DFT results

Crystal	Symmetry	System	experiment	Functional	Remark	Result
LiCoAsO4	Pnma	-	-	r2SCAN+U	-	formation energy relative to the convex hull 6 meV atom⁻¹; theoretical density 4.45 g cm⁻³
B2 ScCd	Pm3̄m	-	-	r²SCAN	-	magnetic moment 0.00 Bohr magnetons per atom
cubic BaZr₃O₄F₆	Fm3̄m	-	-	r²SCAN	-	Pugh's ductility index (B/G) 2.35; longitudinal wave velocity 6.71 km/s; S-wave velocity VS 3.50 km/s; average sound velocity 3.91 km/s; Debye temp. 509 K; κ_min 1.5 W/m-K
C16H14CuIN2S3	P-1	-	-	r2SCAN+rVV10 shifted to the HSE06 gap	-	index of refraction at 589 nm for light polarized 12° from the c-axis 1.87; principal refractive index at 589 nm (46° from b) 1.96; principal refractive index at 589 nm (43° from a) 2.11
orthorhombic Y₄GaCSb	Cmcm	-	-	r²SCAN	-	real part of the dielectric function at 633 nm 3.4; absorptive part ε2 of the complex permittivity for 633 nm light 14
cubic CrFeCoSi	F4̄3m	-	CrFeCoSi (alloy, Fm-3m): saturation moment per atom = 0.705 μB (saturation magnetization)	WC	doubtful	magnetic moment 0.63 Bohr magnetons per atom
trigonal Cr₅Te₈	P3̄m1	-	-	r2SCAN+rVV10	-	theoretical band-gap energy 0.00 eV
monoclinic strontium scandate (SrSc₂O₄)	C2/c	-	-	r²SCAN	-	me* (DOS) 5.4 m_e; effective density of states in the conduction band at room temperature 3.1e+20 per cm³; E_CB2 − E_CB1 0.00 eV; effective mass of holes 3.0 m_e; hole DOS mass mdh 6.5 m_e; effective DOS Nv (T = 300 K) 4.2e+20 per cm³
monoclinic Ti₇Rh₄Ir₂B₈	Pm	-	-	r²SCAN	-	density of states at the Fermi level with spin-orbit coupling 0.38 per eV per atom; cohesion energy calculated with SO coupling 6.45 eV per atom
orthorhombic Mo₂PtNi	Pmm2	-	-	LDA	-	theoretical band-gap energy 0.00 eV
LaPdBi2	I4/mmm	-	-	r2SCAN+rVV10	-	reflectance at 450 nm 46 %; reflectance at 550 nm 50 %; reflectance at 633 nm 54 %; reflectance at 650 nm 54 %
tetragonal Ti₂NbTe	P4/mmm	-	-	r²SCAN	-	mean Ti Bader volume 12.7 Å^3; mean Nb Bader volume 21.2 Å^3; mean Te Bader volume 26.3 Å^3
double perovskite Ba₂YSbO₆	-	Mn-on-Sb substitution (MnSb)	-	r2SCAN with HSE06 band edges	-	number of singly occupied orbitals in the -4 charge state 4
tetragonal CaMgF₄	P4/nbm	-	-	HSE06	-	theoretical band-gap energy 9.33 eV
AgGa2SbTe2	I-4m2	-	-	rMGGAC	-	theoretical lowest direct bandgap 0.582 eV
hexagonal YZn₃As₃	P6₃/mmc	-	-	HSE06	-	theoretical band-gap energy 0.70 eV